Tin
Atomic electron affinity: 107 kJ/mol

Bromine
Atomic electron affinity: 325 kJ/mol